AM05 predicts that RuAu3 (space group P-6m2) has an average DOS within approximately ±0.2 eV of the Fermi level of 0.886 states/eV per atom, a Fermi velocity averaged over the Fermi surface of 4.028 10⁵ m/s, a spin polarization near EF of 19.92 % and a highest spin moment of any atom of 0.715 Bohr magnetons.
DFT-LDA predicts that Sc3S2 (space group R-3m) (+4.5% shear strain between [11-20] and [0001]) has an average DOS within approximately ±0.2 eV of the Fermi level of 0.932 states/eV per atom, an E(ε) − E(0) of 5.973 meV per atom and a shear stress component of 2.303 GPa.
DFT (PBEsol) gives Hf2SiN4 (space group P-3m1) (on the lattice of Hf2CN4) an average DOS within approximately ±0.2 eV of the Fermi level of 0.126 states/eV per atom.
DFT-LDA gives full-Heusler Mn2VAl an average DOS within approximately ±0.2 eV of the Fermi level of 0.863 states/eV per atom, a Fermi velocity averaged over the Fermi surface of 2.270 10⁵ m/s, a spin polarization near EF of -53.89 % and a highest spin moment of any atom of 1.124 Bohr magnetons. Experiment gives Mn2VAl (Fm-3m) an ordered moment of 1.5 μB (for Mn, give or take 0.3, by neutron diffraction).
r2SCAN meta-GGA predicts that Ti3NO2 (space group P-3m1) has an average DOS within approximately ±0.2 eV of the Fermi level of 0.532 states/eV per atom.
DFT-LDA predicts that RuCo5 (space group P-62m) has an average DOS within approximately ±0.2 eV of the Fermi level of 1.597 states/eV per atom, a spin polarization near EF of 10.18 % and a highest spin moment of any atom of 1.431 Bohr magnetons.
r²SCAN+rVV10 gives Ti5Ni3 (space group P4/mmm) an average DOS within approximately ±0.2 eV of the Fermi level of 0.960 states/eV per atom.
HSE06 hybrid DFT gives NdIrSb (space group I4_1md) an average DOS within approximately ±0.2 eV of the Fermi level of 0.236 states/eV per atom, a spin polarization near EF of -0.59 % and a highest spin moment of any atom of 2.875 Bohr magnetons.